## C2NSCl2F (P212121, 28 atoms per cell, 193 K, diffraction)
Experimental results
conventional cell volume: 575.7 Å³

## AgAsMg (AgAsMg type, F-43m, Z = 4)
Experimental results
conventional cell volume: 244.1 Å³

## CuPd (Pm-3m, Z = 1)
Experimental results
conventional cell volume: 26.68 Å³

## BaC2N2O2 (P-1, Z = 4, 293 K, diffraction)
Experimental results
conventional cell volume: 383.5 Å³

## CdRh2O4 (spinel, Fd-3m, Z = 8)
Experimental results
conventional cell volume: 677.1 Å³

## MnFe2Si (Fm-3m, 16 atoms per cell, diffraction)
Experimental results
conventional cell volume: 174.7 Å³

## Sr2FeMoO6 (double perovskite, I4/m, Z = 2)
Experimental results
conventional cell volume: 246 Å³

## C3H5O8N3 (Cmc21, 76 atoms per cell, 293 K, diffraction)
Experimental results
conventional cell volume: 796.6 Å³

## GaH4C6S2NCl4 (P212121, Z = 4, 296 K, diffraction)
Experimental results
conventional cell volume: 1231 Å³

## NaScCl4 (Pbcn, Z = 4, diffraction)
Experimental results
conventional cell volume: 612.4 Å³

## Ba5In4Sb6 (Pmmn, 60 atoms per cell, 120 K, diffraction)
Experimental results
conventional cell volume: 2167 Å³

## NaWO3 (Im-3, Z = 8, synchrotron powder XRD)
Experimental results
conventional cell volume: 462.2 Å³